Task: estimate the DFT (r2SCAN) result for Sr3Pt7Cu2 [R-3m].
Answer: average volume per atom 19 Å³ per atom

Q: What does MACE-MPA-0 (machine-learned potential) give for ScZrSnN [P6_3mc]?
A: The lowest Γ-point phonon frequency excluding acoustic modes (imaginary reported as negative) is 61.83 cm⁻¹.

Q: What does r2SCAN + SOC give for hole transport in Bi2MgHfO6 [R3]?
A: The thermoelectric power at 600 K and a carrier density of 1e+18 cm⁻³ is 844 uV/K, the thermoelectric power at 600 K and a carrier density of 1e+19 cm⁻³ is 645 uV/K, the thermoelectric power at 600 K and a carrier density of 1e+20 cm⁻³ is 447 uV/K and the thermoelectric power at 600 K and a carrier density of 1e+21 cm⁻³ is 247 uV/K.

In the lab, La3Ni2B2N3 (I4/mmm) shows a Debye temperature of 303 K (polycrystal, calorimetric, T^3 term of the normal-state heat capacity in 9 T).
Task: estimate the DFT (r2SCAN) result for La3Ni2B2N3 [I4/mmm].
Answer: max. phonon frequency 1014 cm⁻¹, arithmetic mean of the phonon frequencies 300 cm⁻¹, Debye temperature from the mean lattice vibrational frequency 575 K, largest phonon band gap 490 cm⁻¹, ZPE 55.7 meV atom⁻¹ and specific heat at constant volume at 298 K 0.344 J/(g K)

Task: estimate the r2SCAN with HSE06's shift result for amorphous Te49As27Se24 (remark: a learned potential made the glass).
Answer: n (λ = 1550 nm) 4.250

Task: estimate the r2SCAN+U result for RbCoSbF6 [P3].
Answer: Co NQCC (absolute value) 93.2 MHz, max. NQR freq. (Co) 20.0 MHz, zz component of the Sb electric-field-gradient tensor in its principal axis system -19.8 ×10²¹ V/m², (Vxx − Vyy)/Vzz at the Sb site 0.00, Sb NQCC (absolute value) 260 MHz and max. NQR freq. (Sb) 77.9 MHz

Q: What does r2SCAN+U give for CaZnCo2F8 [Cmmm]?
A: The maximum local spin magnetic moment μ_spin within a sphere is 2.64 μ_B.

Task: estimate the r2SCAN+rVV10 result for C5H8AgBrN2 [C2/c].
Answer: energy spacing of the two uppermost valence bands 0.04 eV

Task: estimate the r2SCAN+U result for Cs2Pu3RuO12 [P-1].
Answer: formation energy from the elements -2.3 eV atom⁻¹

Task: estimate the DFT (r2SCAN) result for ZnGa4 [Fmmm].
Answer: zz component of the Zn electric-field-gradient tensor in its principal axis system 3.80 ×10²¹ V/m², (Vxx − Vyy)/Vzz at the Zn site 0.83, Zn NQCC (absolute value) 11.2 MHz and max. NQR freq. (Zn) 3.05 MHz

Task: estimate the r2SCAN+rVV10 result for ordered Cs0.5Rb0.5Te0.5Se0.5 [P3m1].
Answer: rms vibrational amplitude of cesium along a single axis at T = 0 K 0.052 angstrom, rms vibrational amplitude of rubidium along a single axis at T = 0 K 0.058 angstrom, rms vibrational amplitude of tellurium along a single axis at T = 0 K 0.051 angstrom and rms vibrational amplitude of selenium along a single axis at T = 0 K 0.056 angstrom

Task: estimate the the study of a defect (r2SCAN+rVV10, against HSE06's band edges) result for Nb_Cu in ordered CuIn0.5Al0.5Te2 [I-4].
Answer: energy of formation of the defect with the Fermi energy at the gap centre, in the growth limit that favours it 3.01 eV

Q: What does DFT (r2SCAN) give for CeEuF6 [Fm-3m]?
A: The shortest Ce–F bond length is 2.25 angstrom and the shortest Eu–F bond length is 2.30 angstrom.

Task: estimate the r2SCAN+rVV10 result for Na4TlCl5 [Immm].
Answer: hole effective mass along the b axis 0.24 mₑ and hole effective mass along [100] 16 mₑ

Q: What does GFN1-xTB (tight binding) give for germanium carbide (GeC) [P6_3/mmc] (under uniaxial strain of -1.2% in the [0001] direction) (remark: doubtful: it relaxed to a cell whose proportions differ from the given one's by over 8%; without LO-TO splitting)?
A: The highest optical phonon frequency at Γ is 808 cm⁻¹.

Q: What does DFT (r2SCAN) give for ordered Na0.5Li1.5NpS3 [C2/m]?
A: The electron effective mass is 29.00 mₑ.

In the lab, GaP (wurtzite, P63mc) shows a band gap of 2.13 eV (nanostructure, 4 K).
Q: What does DFT (LDA) give for wurtzite gallium(III) phosphide [P6_3mc]?
A: The calculated energy band gap is 1.3 eV.

Task: estimate the Boltzmann equation in r2SCAN+U result for PbCr2TeO8 [Cmmm] (remark: without scattering by spins).
Answer: κ_lat anisotropy ratio (max/min) at room temperature from BTE calculations using r2SCAN with a Hubbard U correction 1.46, smallest principal value of the lattice thermal conductivity tensor at room temperature from the Boltzmann transport equation with r²SCAN+U 17.50 W/(m·K) and mean phonon thermal conductivity κph at room temperature calculated using r2SCAN with a Hubbard U correction 21.4 W/(m·K)

Q: What does DFT (r2SCAN) give for Hf6FeGa2 [P-62m]?
A: The G is 58 GPa and the elastic modulus is 150 GPa.

Task: estimate the PBEsol+DMFT result for VPd5Si [P4/mmm].
Answer: maximum long-time d-shell magnetic moment in the paramagnetic phase 2.053 μ_B and largest instantaneous d-electron local moment 2.586 μ_B

Task: estimate the r2SCAN+U result for NiTi2O5 [Cmcm].
Answer: elastic constant C44 69.7 GPa, elastic constant C55 77.1 GPa and elastic constant C66 56.2 GPa

Task: estimate the DFT (r2SCAN) result for Ag3Zn7Ga2 [P2/m].
Answer: zz component of the Ga electric-field-gradient tensor in its principal axis system -4.32 ×10²¹ V/m², (Vxx − Vyy)/Vzz at the Ga site 0.44, Ga NQCC (absolute value) 17.9 MHz and max. NQR freq. (Ga) 9.22 MHz

Q: What does DFT (r2SCAN) give for K2NaGeF8 [P-1]?
A: The formation energy from the elements is -2.7 eV atom⁻¹.

Measurements on Eu3Bi2S4F4 (I4/mmm) find a saturation moment per atom of 1.291 μB (polycrystal, saturation value of a Brillouin fit to M(H) at 5 K).
Q: What does r2SCAN+rVV10 give for Eu3Bi2S4F4 [I4/mmm] (remark: the magnetic order is undecided)?
A: The net magnetization is 1.6 μB/atom.

Q: What does DFT (r2SCAN) give for thorium germanate (ThGeO4) [I4_1/amd]?
A: The rms vibrational amplitude of thorium along a single axis at T = 298 K is 0.063 angstrom, the rms vibrational amplitude of germanium along a single axis at T = 298 K is 0.064 angstrom and the rms vibrational amplitude of oxygen along a single axis at T = 298 K is 0.091 angstrom.

When LiGaO2 (Pna21) is measured, the band gap is 5.6 eV (orthorhombic).
Q: What does CAM-B3LYP give for beta-lithium gallium oxide (r²SCAN-relaxed geometry)?
A: The calculated lowest direct bandgap is 8.25 eV.

Q: What does DFT (r2SCAN) give for La6CoPd2Pt [P2_1/c]?
A: The formation energy from the elements is -0.6 eV atom⁻¹.

Q: What does DFT (r2SCAN) give for the Ba2CaS3(100) surface [Immm] (film thickness 8.6 Å)?
A: The surface electron affinity χ is 1.5 eV.

Q: What does hybrid DFT (HSE06) give for SrZnSi [P6_3/mmc]?
A: The lowest Γ-point phonon frequency excluding acoustic modes (imaginary reported as negative) is 89.73 cm⁻¹.

Task: estimate the r2SCAN with HSE06 band edges result for a vanadium-for-Ta substitution in AgTaS3 [Cmcm].
Answer: (0/-) CTL above the VBM 0.22 eV and (0/-) CTL below the CBM 0.17 eV

Task: estimate the r2SCAN+rVV10 result for Bi2In2Te5 [P-3m1].
Answer: Bi 6s projected DOS at the Fermi level (states/eV per Bi atom) 0.015, Bi 6p projected DOS at the Fermi level (states/eV per Bi atom) 0.58, In 5s projected DOS at the Fermi level (states/eV per In atom) 0.33, In 5p projected DOS at the Fermi level (states/eV per In atom) 0.25, Te 5s projected DOS at the Fermi level (states/eV per Te atom) 0.025 and Te 5p projected DOS at the Fermi level (states/eV per Te atom) 0.30

Q: What does PET-OMAD-S (machine-learned potential) give for AlB2AsPSb [Cm]?
A: The formation energy from the elements is 0.1 eV atom⁻¹.